First-principles data

When triclinic Sr4Ca2Pb2Mg3NiW4O24 (#2) is calculated with HSE06, the computed band gap is 3.83 eV.
We ran HSE06 on orthorhombic RbGdTi2O6 (#36) and found that its computed band gap is 4.51 eV.
When Sc2AgZn (Pmma) is calculated with OFR2, the computed band gap is 0.00 eV.
When rhombohedral GaMoF6 (#148) is calculated with r²SCAN+U, the computed band gap is 4.40 eV.
When CsCl-type CaO is calculated with HSE06, the computed band gap is 4.48 eV. When CaO (Fm-3m) is measured, the band gap is 7.0 eV.
We ran HSE06 on Sr4Sn3O10 (I4/mmm) and found that its computed band gap is 3.61 eV.
When triclinic C3H15Mo3N3S4 (#2) is calculated with HSE06, the computed band gap is 1.14 eV.
When Zr6FeSe2 (P-62m) is calculated with HSE06, the computed band gap is 0.00 eV.
When monoclinic Li3Ti3VO8 (#12) is calculated with HSE06, the computed band gap is 1.23 eV.
When K6Mg2O5 (C2/m) is calculated with HSE06, the computed band gap is 3.10 eV.
We ran HSE06 on tetragonal CdZnPb2Sb4 (#82) and found that its computed band gap is 0.00 eV.
When triclinic NbS2IBr (#2) is calculated with PBEsol+DMFT, the computed band gap is 1.41 eV.